DFT results

| Compound | Space group | Case | Theory | Remark | Static dielectric constant | measured |
|---|---|---|---|---|---|---|
| Gd2WO6 | P212121 | - | r2SCAN+U, with HSE06's ε∞ | - | 18.7 | - |
| La2MgMoO6 | P-1 | - | r2SCAN+U and HSE06 | - | 25.8 | - |
| HfTiSi2S8 | I-4m2 | -2.25% uniaxial strain along [100] | DFT-PBEsol | doubtful | 18.6 | - |
| ZnBi2ZrO6 | R3 | - | DFT (r2SCAN) | - | 34.6 | - |
| SrNiSeO6 | P312 | at 4 GPa | SG4 | doubtful | 10.8 | - |
| Ag2SiTe3 | Cmc21 | - | r2SCAN and r2SCAN+rVV10 | - | 11.9 | - |
| monoclinic Ba2BiSbO6 | - | +1% uniaxial strain along [100] | DFT (r2SCAN) | - | 31.2 | - |
| Na5(CN2)2(N3) | I4/mmm | - | DFT (r2SCAN) | - | 6.8 | - |
| Zn2TiO4 | P4322 | - | DFT (r2SCAN) | - | 22.5 | Zn2TiO4 (alloy, Fd-3m): static permittivity = 20 (dielectric resonator) |
| AcCuOTe | P4/nmm | -1% biaxial strain in the (001) plane | DFT-PBEsol | doubtful | 17.6 | - |
| rock salt CdS | - | - | DFT (r2SCAN) | - | 29.0 | CdS (P63mc): static permittivity = 9.53 (single crystal, SAW substrate) |
| Ca2VO4Cl | Pbcm | - | DFT (r2SCAN) | - | 9.8 | - |